Simulation summary

* CdI2-type hafnium diselenide, uniaxial strain ε = +4.5% along [1-100]: B1WC calculated minimum direct band gap 1.974 eV [lab value: unstrained HfSe2 (1T, P-3m1): smallest direct gap = 2.02 eV (reflectivity)]
* Mg2SbAs3 [Cmc21, orthorhombic]: GLLB-SC calculated minimum direct band gap 1.446 eV
* Al3PAs2(100) surface [I-4m2, tetragonal], thickness t = 4.0 Å: LDA calculated minimum direct band gap 2.031 eV
* TeAsBr [P3m1, trigonal]: LDA calculated minimum direct band gap 0.815 eV
* Li4Sc3InTe8 [C2/m, monoclinic]: HSE06 calculated minimum direct band gap 0.525 eV, direction-averaged hole mass m_h (harmonic mean) 0.319 m0
* InAl3Sb4(11-20) surface [R3m, rhombohedral], thickness t = 4.4 Å: HSE06 calculated minimum direct band gap 2.065 eV
* Cs4TlCl5 [I4, tetragonal], uniaxial strain ε = +1.2% along [100]: N12-SX calculated minimum direct band gap 5.288 eV
* C4H21NO6 [P21/m, monoclinic], external pressure of 2 GPa: HSE06+D3(BJ) calculated minimum direct band gap 6.607 eV
* BeSe2 [Pa-3, cubic]: LDA calculated minimum direct band gap 0.792 eV
* Ga4Al3NP6 [R3m, rhombohedral]: r²SCAN+D3(BJ) calculated minimum direct band gap 0.850 eV
* NaLiCdO2 [P3m1, trigonal], under biaxial strain of -3% in the (11-20) plane: HSE06 calculated minimum direct band gap 2.517 eV
* Fr6Se2IBr [P-6m2], -1% biaxial strain in the (0001) plane: r2SCAN calculated minimum direct band gap 1.862 eV